DFT results

Within r2SCAN meta-GGA, InZrS₂ in R3m, #160 is found to have a lowest optical vibration at Γ of -23 cm⁻¹ and a highest vibration at Γ, without the longitudinal shift of 341 cm⁻¹.
Si₂NCl₅ in P-1, #2 was studied in r2SCAN+D4, where its density equals 2.00 g/cm³ and its energy above competing phases equals 29 meV/atom.
Within r2SCAN meta-GGA, B2 MgAg in Pm-3m (at 2.5 GPa) is found to have a density of states within about 0.2 eV of the Fermi level of 0.260 states/eV per atom and a mean Fermi velocity of 13.31 10⁵ m/s.
Within the Bethe-Salpeter equation (on r2SCAN's bands, from G0W0's gap), alpha-cristobalite gallium orthophosphate (gap: G0W0) is found to have a calculated photon energy of the first bright exciton (counted from G0W0's gap) of 7.94 eV.
3C-carborundum (-2% uniaxial strain along [001]) was studied in HSE06 hybrid DFT, where its calculated band gap equals 2.0 eV. Measurements on unstrained SiC (β, sphalerite, F-43m) find a band gap of 2.3 eV (298 K).
Within PET-OMAD-S (machine-learned potential), KCuP in P6₃/mmc, #194 is found to have an elastic constant C44 of 15.87 GPa, a Poisson's ratio (Hill average) of 0.325, a longitudinal speed of sound in a polycrystal of 4.550 km/s, a transverse speed of sound in a polycrystal of 2.317 km/s and an elastic Debye temperature of 275.7 K.
mercury(II) hydride (HgH₂) in P4₂/mnm, #136 was studied in PET-MAD-S 1.6 (machine-learned potential), where its volume equals 16 Å³ per atom.
Within DFT (PBE), lead(IV) fluoride (PbF₄) in F222, #22 is found to have a calculated least direct gap of 2.51 eV.
Within r2SCAN meta-GGA, Co₃ZnH in Pm-3m, #221 is found to have a largest atomic moment of 1.43 μB, a magnetisation of 1.04 T, a size of the spin polarisation at Fermi level of 83 % and a lead of parallel spins over the best other order of 31 meV per magnetic atom.
Within DFT (PBE), LiTa2W2B5 in Cmcm is found to have a density of 12.40 g/cm³, an energy above competing phases of 60 meV/atom, a cohesive energy of 7.05 eV/atom and a states at Fermi level of 0.34 per eV per atom.
Within DFT (PBEsol), NaCuSe in P4/nmm, #129 is found to have a lowest optical phonon at the zone centre (negative if imaginary) of 52.60 cm⁻¹.
Within DFT (PBEsol), VTaC₂ in P-6m2, #187 is found to have a volume of 12 Å³ per atom.
half-Heusler MgNiSb was studied in DFT-LDA, where its energy of formation equals -0.5 eV per atom.
Within PBEsol+DMFT at 600 K, Li2CoSiO4 in I-4 (double counting: following, kelvin: 600) is found to have a magnetic ions' share of the states at the poorer edge of the gap by DMFT, taken as 0 if there is no gap or a wide band sets it of 84 % and a mean lasting moment of the Co atoms by DMFT of 2.9 μB.
Within DFT-LDA, Cs₂LiScBr₆ in Fm-3m, #225 (compare: structure) is found to have a volume in LDA of 28.78 Å³ per atom and a formation energy in LDA of -1.812 eV per atom.
Mg2TaN3 in C2/m was studied in a fit to the RPA's screening (on r2SCAN's bands), where its inverse range of the screening equals 1.42 Å⁻¹.
Within anisotropic Eliashberg theory in PBEsol, NaLiAgSn in F-43m, #216 is found to have a superconducting temperature by anisotropic Eliashberg theory of 0.0 K.
Within DFT (PBE), B1 rubidium chloride (remark: without LO-TO splitting) is found to have a top optical phonon of 102 cm⁻¹. In the lab, RbCl (Fm-3m) shows a highest zone-centre phonon of 118 cm⁻¹ (film, far-infrared transmission).
Hf2NbO5N in Pc was studied in HSE06 hybrid DFT, where its energy of formation equals -3.0 eV per atom.
AlCrWO₆ in P4₂nm, #102 was studied in r2SCAN+U, where its calculated least direct gap equals 2.09 eV.
NaCl-type rubidium iodide was studied in rSCAN, where its volume equals 51 Å³ per atom. In the lab, RbI (Fm-3m) shows a volume of 49.21 Å³/atom (diffraction).
IrAgCu2 in P3m1 was studied in PET-OMAD-S (machine-learned potential), where its energy of formation equals 0.2 eV per atom.
Na₂Mo₃Te₃O₁₆ in C2, #5 was studied in r2SCANh, where its calculated band gap equals 3.6 eV. As measured, it has a band gap of 2.95 eV.
ordered Sc₀.₅In₀.₅N in R-3m, #166 was studied in r2SCAN meta-GGA, where its mean electron mass equals 0.72 electron masses.
Within HSE06 hybrid DFT, MnGaAlTe4 in I-4 is found to have a narrowing of the HSE06 gap on aligning the spins of 0.50 eV and a HSE06 gap with parallel spins of 1.08 eV.
Cs₂PdI₆ in Fm-3m, #225 was studied in DFT (PBE), where its density equals 4.69 g/cm³, its energy above competing phases equals 10 meV/atom and its cohesive energy equals 2.25 eV/atom.
Lu₂O(SeO₃)₂ in P4₂/ncm, #138 was studied in HSE06 hybrid DFT, where its calculated band gap equals 4.6 eV.
ordered AlP₀.₂₅As₀.₇₅ in Cm, #8 was studied in MACE-MPA-0 (machine-learned potential), where its energy of formation equals -0.5 eV per atom.
InSn₂Br₅ in I4/mcm, #140 was studied in r2SCAN meta-GGA, where its net moment equals 0.0 μB per atom.
Within AM05, SrPd₂P₂ in Fmmm, #69 is found to have a calculated band gap of 0.0 eV. Experiment gives SrPd2P2 (I4/mmm) a band gap of 0 eV (a metal, no gap).
Within HSE06@PBE, Na₂LaYO₄ in C2/m, #12 (-1% uniaxial strain along [100]) is found to have a calculated band gap of 5.6 eV.
Within HSEsol, Cu₂SiH₂S₄ in Fmm2, #42 is found to have a calculated least direct gap of 3.09 eV and a density of 3.29 g/cm³.